Simulation summary

formula & symmetry & case & functional & remark & result & experiment \\
\hline
Ba1 O6 Pd2 Sr3 & Pmm2, No. 25 & (001) surface & r²SCAN & - & surface energy 0.57 J/m2 & - \\
Mg2 Pb3 Se5 & R-3m, No. 166 & - & DFT-LDA & - & calculated smallest direct gap 0.620 eV & - \\
Ge5Si3 & Amm2 & - & WC & - & calculated smallest direct gap 0.357 eV & - \\
Ag4 Ge2 Hg1 S7 & Cc, No. 9 & - & HSE & - & volume 23.1 Å³/atom & volume 22.32 Å³/atom (diffraction) \\
Pt2ThO4 & I41/a & - & r²SCAN & - & volume 13.0 Å³/atom & - \\
Ge1 Hg2 Se4 & I-4, No. 82 & - & r2SCAN+rVV10 & - & energy above hull 0.0 meV/atom; cohesive energy 2.62 eV/atom; density 7.10 g/cm³; formation energy with spin-orbit coupling -0.295 eV/atom & density 7.179 g/cm³ (tetragonal, low-temperature modification, calculated from X-ray cell) \\
rhombohedral LaAlO3 & - & pair made of an Al vacancy and an O vacancy (V_Al–V_O) & HSE & a level of v_Al–v_O may be missing & net spin moment (charge -1) 0 μB; net spin moment (charge -2) 1 μB; net spin moment (charge -3) 0 μB & - \\
HfSiO4 & I41/amd & V migration by the interstitial mechanism, zircon-type, charge +2, unpaired electrons: 3 & HSE & - & migration barrier (along [0 0 1]) 1.06 eV & - \\
Co1 Ga2 Y1 & Cmmm, No. 65 & - & r2SCAN+rVV10 & - & formation energy -0.55 eV/atom & - \\
film of AgI(110) (F-43m) on HgCdTe2(100) (P-4m2) [zincblende (110)], lattice match 2 & - & - & r2SCAN+rVV10 with HSE06 band edges & not checked against measurements & valence offset (film less substrate) -0.61 eV; conduction offset (film less substrate) 1.23 eV & - \\
Al2 Ca1 Ni1 & Cmcm, No. 63 & - & r²SCAN & - & electrons per atom (filled shells, Ni 3d) 9.0; band centre from the Fermi level (filled shells, Ni 3d) -2.05 eV; electrons per atom (filled shells, Al 3p) 2.6; band centre from the Fermi level (filled shells, Al 3p) -2.74 eV & - \\
Mg2 S1 Se1 & P-4m2, No. 115 & temperature: 300 & r2SCAN+rVV10 & - & lattice thermal conductivity along c at 300 K by the Boltzmann equation in r2SCAN 16.96 W/(m K); rise in the lattice thermal conductivity in r2SCAN with dispersion forces at 300 K with one isotope of each element 7.1 % & - \\
Hg3 Tl1 & Pm-3m, No. 221 & - & r²SCAN & - & wavelength (dip in reflectance) 610 nm; reflectance (dip in reflectance) 38 % & - \\
Ga1 K2 Li1 Sb2 & Ibam, No. 72 & - & r2SCAN+rVV10 & - & energy above hull 0.0 meV/atom; cohesive energy 2.63 eV/atom; density 3.73 g/cm³; formation energy with spin-orbit coupling -0.611 eV/atom & - \\
KWO(P2O7) & P21/c & - & r2SCAN+U & - & mean spins with what they induce (W) 1 μB & - \\
Al1 F6 In3 & Fmmm, No. 69 & - & r²SCAN & - & electron effective mass 0.43 m_e & - \\